According to r2SCAN+rVV10, Cs2RhCl4F2 (space group I4/mmm) has a formation energy of -1.85 eV per atom. According to r2SCAN+rVV10, TlGaS3 (space group Cmc21) has a volume of 23.3 Å³ per atom. Measurements on SbO2 (C2/c) find a bulk modulus of 105 GPa (powder, 296 K, synchrotron XRD in a diamond anvil cell). At the r2SCAN+rVV10 level, beta-antimony dioxide (space group C2/c, #15) shows a bulk modulus of 109 GPa. According to r2SCAN meta-GGA, the strontium rhodium arsenide SrRh6As4 (space group P-6m2, #187) has a formation energy of -0.69 eV per atom. According to PBEsol+DMFT at 600 K, FrFeF3 (space group C2/c) (double counting: following, kelvin: 600) has a magnetic ions' share of the states at the poorer edge of the gap by DMFT, taken as 0 if there is no gap or a wide band sets it of 96 %. At the HSE06 hybrid DFT level, Y2GeI2 (space group R-3m, #166) shows a calculated band gap of 0.54 eV. At the rev-vdW-DF2 level, TlCdO2Cl (space group Pmmn) shows a volume of 19.3 Å³ per atom. According to r2SCAN+D4, LaAgSeCl2 (space group Cmcm) has a highest vibration at Γ, without the longitudinal shift of 244 cm⁻¹ and a share of the strongest Raman line in the spectrum's area of 26 %. At the r2SCAN meta-GGA level, B2 CuPd (space group Pm-3m, #221) (at 5 GPa) shows an electron-phonon coupling constant λ of 0.095 and an electrons' mean free path at 300 K of 35.83 nm. According to DFT (PBE), RaBa (space group Pm-3m) has a volume of 66.7 Å³ per atom. According to r2SCAN+U, Ag3MnO4 (space group P-43n) has a magnetic moment of 0.00 μB per atom. According to HSE06 hybrid DFT, the thallium manganese oxide TlMn3O6 (space group Cm, #8) has a calculated least direct gap of 2.15 eV. At the r2SCAN+rVV10 level, K3SbI (space group C2/m) shows a volume of 43.8 Å³ per atom. According to HSE06 hybrid DFT, the potassium molybdenum fluoride KMoF4 (space group C2/c, #15) has a calculated band gap of 3.71 eV. At the r2SCAN meta-GGA level, the yttrium platinum arsenide YPtAs (space group P63/mmc, #194) shows a formation energy of -1.38 eV per atom. According to r2SCAN meta-GGA, the francium scandium sulfide FrScS2 (space group I-42d, #122) has a magnetic moment of 0.00 μB per atom. According to r2SCAN+rVV10, Ag2PdI6 (space group C2/m) has a formation energy of -0.14 eV per atom. At the r2SCAN meta-GGA level, Dion–Jacobson Ta3Ba2CsO10 shows a density of 7.38 g/cm³, an energy above competing phases of -7 meV/atom and a cohesive energy of 6.74 eV/atom. As measured, USb2 (P4/nmm) has an ordered moment of 1.9 μB (single crystal, for U, elastic neutron scattering). At the r2SCAN meta-GGA level, USb2 (uranium diantimonide) (space group P4/nmm, #129) shows a largest atomic moment of 2.30 μB, a magnetisation of 0.00 T, a size of the spin polarisation at Fermi level of 0.0 % and a lead of parallel spins over the best other order of -79 meV per magnetic atom. At the DFT (PBEsol) level, the Ti-Rh-In compound TiRh2In (space group Fm-3m, #225) shows a volume of 15.3 Å³ per atom. At the r2SCAN meta-GGA level, the yttrium nickel ruthenium phosphide YNi3Ru3P4 (space group P-6m2, #187) shows a density of 7.88 g/cm³, an energy above competing phases of 118 meV/atom, a cohesive energy of 5.31 eV/atom and a states at Fermi level of 0.33 per eV per atom. At the rSCAN level, CsKAl2F8 (space group P-4m2) (1 + 1 superlattice) shows a calculated band gap of 7.47 eV. According to DFT (PBE), Ho2Cr2C3 (space group C2/m) has a formation energy of -0.33 eV per atom. According to a learned potential, quasi-harmonic to first order, on a structure that the potential relaxed and DFT didn't, the barium palladium germanide Ba2Pd3Ge5 (space group Ibam, #72) has a mean linear thermal expansion at 300 K by a learned potential of 15.1 10⁻⁶/K, a mean Grüneisen parameter at 300 K by a learned potential of 1.88, a thermal pressure coefficient at 300 K by a learned potential of 3.64 MPa/K, a thermal expansion along a at 300 K by a learned potential of 11.8 10⁻⁶/K, a thermal expansion along b at 300 K by a learned potential of 20.0 10⁻⁶/K and a thermal expansion along c at 300 K by a learned potential of 13.6 10⁻⁶/K. At the r2SCAN meta-GGA level, KBF4 (potassium borofluoride) (space group F-43m, #216) shows an electronic permittivity of 1.73. According to r2SCAN meta-GGA, the rhenium ruthenium boride Re5Ru2B4 (space group R-3m, #166) has a magnetic moment of 0.00 μB per atom. At the DFT (PBEsol) level, bcc elemental barium (-1.2% uniaxial strain along [111]) shows a density of states within about 0.2 eV of the Fermi level of 1.224 states/eV per atom, a mean Fermi velocity of 3.994 10⁵ m/s, a Drude plasma energy (mean over directions) of 3.070 eV, a Drude plasma energy (in the basal plane) of 3.073 eV, a Drude plasma energy (along c) of 3.064 eV and a resistivity times mean free path, ρλ (mean over directions) of 22.33 10⁻¹⁶ Ω m². At the r2SCAN+rVV10 level, TlCl3 (thallic chloride) (space group R-3c, #167) shows a volume of 25.7 Å³ per atom. According to HSE06 hybrid DFT, Rb2Te (dirubidium telluride) (space group Fm-3m, #225) (on the lattice of Rb2Se) has a calculated smallest direct gap of 3.424 eV. At the r2SCAN+rVV10 level, the TaSiAs (0 0 1) surface (space group P4/nmm, #129) shows a work function of 5.26 eV. According to PET-OMat-S (machine-learned potential), the yttrium gallium nitride YGaN2 (space group P3m1, #156) has a formation energy of -0.88 eV per atom. According to isotropic Eliashberg theory in PBEsol, the Ra-Pt-Ag compound Ra2Pt2Ag (space group Immm, #71) has a superconducting temperature by isotropic Eliashberg theory of 0.0 K.